Calculated properties

formula  space group  system  functional  computed band gap [eV]  observed
CoF6K2  Fm-3m  -  hybrid DFT (HSE06)  2.34  -
Br6MnPb  P-31m  -  r²SCAN+U+rVV10  0.24  -
AlRh4Sc2Zn  R-3m  -  DFT-PBEsol  0.00  -
ordered Cd0.5Zn0.5Te  Pmc2_1  [100], [001] shear strain component = +4.5%  hybrid DFT (HSE06)  1.76  -
alpha-vanadium pentoxide  -  -  hybrid DFT (HSE06)  3.26  optical gap 2.35 eV (layered bulk V2O5, optical measurement from earlier literature)
Cs2ZnI4  P21/m  -  hybrid DFT (HSE06)  4.21  -
ordered Mg0.25Cd0.5Zn0.25Se  P3m1  -  DFT-PBEsol  0.84  -
AcBiCd2O6  R3  -  hybrid DFT (HSE06)  2.17  -
Ba4Ga4Se12Sn  P-42_1c  using the r2SCAN-rVV10 relaxed structure  DD-r²SCANH with spin-orbit coupling  2.75  band gap 2.16 eV (tetragonal)
ScCmCl6  C2  -  hybrid DFT (HSE06)  4.98  -
MnNbSi  F-43m  -  DFT (r2SCAN)  0.00  -
C18H20MnN4O6S2  P-1  -  hybrid DFT (HSE06)  2.24  -
Al2CoCu3Hf2  P3m1  uniaxially strained by -1.6% along [11-20]  hybrid DFT (HSE06)  0.00  -
Ca3Ge3Ir  Cmcm  -  DFT (r2SCAN)  0.00  -
As2CaCu4  P4_2/mnm  -  hybrid DFT (HSE06)  0.00  -
Na2BiSnCl8  P2/m  -  r²SCAN+rVV10  0.43  -